Computed values

| compound | symmetry | system | theory | remark | result | measured |
|---|---|---|---|---|---|---|
| Sc6As5Te | C2/m | - | r²SCAN | - | free-carrier plasma energy without interband screening 3.20 eV; energy of the lowest-lying plasmon 0.76 eV; optical transparency window width ΔE above the plasmon 0.00 eV; αs (opaque sample) 61 %; luminous transmittance of a 10 nm thick film 33 %; bandwidth of hyperbolic dispersion 0.00 eV | - |
| ZnIrSbO6 | P42nm | at 600 K | r²SCAN | - | median mean free path (MFP) of heat-conducting phonons 31 nm; median group velocity of heat-carrying phonons 3.3 km/s; median lifetime of the phonons responsible for heat conduction 7.7 ps | - |
| AgAuNiIn | P3m1 | - | PET-OMat-S (machine-learned potential) | - | volume 17.5 Å³ per atom | - |
| Co15Mn2Sm2 | R-3m | j: 0.5, double counting: fixed, bands: r2scan, kelvin: 600 | r²SCAN+DMFT at 600 K with J = 0.5 eV and a fixed double counting, paramagnetic | 4f levels left out; 4f moments left out | charge gap of the paramagnetic DMFT solution 0.0 eV; largest dynamically screened local magnetic moment along a single axis in the paramagnetic phase (DMFT) 1.16 μB; largest equal-time local moment along one axis in DMFT 2.25 μB | - |
| BaScAs2O8 | C2/m | - | r²SCAN | - | Ba 5d projected DOS at the Fermi level (states/eV per Ba atom) 0.018; Sc 3d projected DOS at the Fermi level (states/eV per Sc atom) 0.039; As 4s projected DOS at the Fermi level (states/eV per As atom) 0.00; As 4p projected DOS at the Fermi level (states/eV per As atom) 0.007; O 2p projected DOS at the Fermi level (states/eV per O atom) 0.52 | - |
| Ga4Sr3O9 | P-1 | Ga-on-Sr antisite defect (GaSr), 2i site, fractional coordinates 0.31, 0.21, 0.46, growth regime where this defect forms most readily | r²SCAN with HSE06 band edges | - | defect formation energy at the valence band maximum (q = +1) -1.64 eV; defect formation energy at the valence band maximum (q = -1) 5.89 eV | - |
| Ba2Hf7O16 | R-3 | - | Boltzmann equation in the hybrid HSE06 | - | relative coherence contribution to the lattice thermal conductivity at 300 K (BTE, HSE06) 14.26 %; ratio of κL along the most conductive direction to that along the least conductive at 300 K (Boltzmann transport, HSE06) 1.50; κL along the lowest-κ direction at 300 K (HSE06, BTE) 3.97 W m-1 K-1; HSE06-BTE average phonon linewidth normalized by frequency at 300 K 2.74 %; orientationally averaged κph at T = 300 K from the BTE with HSE06 force constants 4.63 W m-1 K-1; κl,avg (HSE06, T = 300 K, grain size 20 nm) 2.25 W m-1 K-1 | - |
| PtNi3Ge2 | P3m1 | - | PET-OMat-S (machine-learned potential) | - | incompressibility 159 GPa | - |
| W2Cs3Si2N8 | I-42d | (102) facet | r²SCAN | - | surface energy 0.97 J/m² | - |
| SnK | I41/acd | - | HSE06 | - | computed minimum direct band gap 1.34 eV; computed SOC-corrected band gap 1.19 eV; computed Eg^dir (with SOC) 1.32 eV | - |
| Bi2Sr2Te5 | P-3m1 | - | r²SCAN+rVV10 | - | volume 36.1 Å³ per atom | - |
| FeHfCa2O6 | Fm-3m | - | HSE12 | - | largest on-site spin moment 1.788 μB | - |
| ScTeO3F | Pnna | at a temperature of 600 K | r²SCAN | - | ω at 50% κph accumulation (100 nm grains) 76 cm-1; ω at 90% κph accumulation (100 nm grains) 373 cm-1 | - |
| interface between niobium-tin and c-BN (110) | - | - | r²SCAN with HSE06 band edges | this method failed its lab check | electron barrier height 2.93 eV; hole barrier height 2.85 eV | - |
| NbTa4HfC6 | P3m1 | - | PBEsol | - | volume 11.1 Å³ per atom | - |
| NaRb2BO3 | C2 | - | r²SCAN | - | density of states effective mass for electrons 0.49 mₑ; 300 K effective density of conduction-band states NC 8.6e+18 per cm³; energy of the next conduction band above the lowest one 2.21 eV; density of states effective mass of holes 31 mₑ; valence band effective density of states Nv at 300 K 4.3e+21 per cm³; E(VB) − E(VB−1) 0.01 eV | - |
| rock salt EuTe | - | - | r²SCAN+rVV10 | - | mean atoms-in-molecules (AIM) charge on Eu 1.40 e; mean atoms-in-molecules (AIM) charge on Te -1.40 e | - |
| Sn2ZrS5Se | P3m1 | at the lattice parameters of TiSn2S5Se | rVV10 | without LO-TO splitting | ω_max(Γ) 344 cm-1 | - |
| Ga2PdPtSr | I-4m2 | - | PET-OMAD-S (machine-learned potential) | doubtful: it relaxed to a cell whose proportions differ from the given one's by over 8% | lowest zone-center optical phonon frequency (negative if imaginary) 66.22 cm-1 | - |
| Ir4Mg8Ca | I4/mmm | - | r²SCAN | - | real dielectric function ε1(633 nm) -2.7; imaginary dielectric function ε2(633 nm) 12 | - |
| Pt4BaP6 | C2/c | - | r²SCAN shifted to the HSE06 gap | - | computed onset–gap separation (E_onset − E_gap) 0.31 eV; absorption threshold for vertical transitions at α = 10 μm⁻¹ 1.92 eV; direct-transition absorption coefficient α(589 nm) 16 per μm; maximum theoretical PV efficiency for a 0.5-micrometer-thick absorber (direct absorption only) 23.7 % | - |
| tetragonal InTlTe2 | I4/mcm | - | r²SCAN+rVV10 | - | volume 32.8 Å³ per atom | volume = 32.38 Å³/atom (diffraction) |
| PuTl3K2O6 | C2/m | - | r²SCAN+U | - | magnitude of the Pu spin magnetic moment with spin-orbit coupling 1.10 μB | - |
| Ir2RhSi2 | P-3m1 | - | r²SCAN | - | ε2^inter(0.5 eV) 25; ε2^inter(0.75 eV) 21; ε2^inter(1 eV) 16; ε2^inter(1.25 eV) 14; ε2^inter(1.5 eV) 14; ε2^inter(2 eV) 17 | - |
| MoNbSe3Te | Pmn21 | 2D form, 3 layers thick | rVV10 | - | cleaving energy 0.51 J/m² | - |
| CuGd3O6 | P-1 | - | r²SCAN+U | - | minimum optical phonon frequency at q = 0 73 cm-1 | - |
| Pt3TaY2Si4 | P-4m2 | - | r²SCAN | - | average Bader volume of Y 15.1 Å³; average Bader volume of Ta 16.3 Å³; average Bader volume of Pt 25.1 Å³; average Bader volume of Si 13.7 Å³ | - |
| Cr2InK3Cl9 | P-3m1 | - | r²SCAN+U+rVV10 | - | average Bader volume of K 23.2 Å³; average Bader volume of In 16.4 Å³; average Bader volume of Cr 11.0 Å³; average Bader volume of Cl 30.7 Å³ | - |
| Al3Ga4Mg | P4/mmm | - | PBEsol | - | volume 17.1 Å³ per atom | - |
| Cr8Al3B | P422 | - | r²SCAN | - | formation energy per atom 0.37 eV per atom | - |
| Au2MgY2 | P4/mbm | - | r²SCAN | - | Y 4d projected DOS at the Fermi level (states/eV per Y atom) 1.43; Au 5d projected DOS at the Fermi level (states/eV per Au atom) 0.071 | - |
| interface between Yb3Si5 and In2AsP (001) | - | - | r²SCAN with HSE06 band edges | this method failed a lab check: a barrier's change between two contacts on one III–V crystal; this method failed a lab check: a barrier's change between two nitrides or other such compounds on Si or Ge | electron barrier height -0.43 eV; hole barrier height 1.18 eV | - |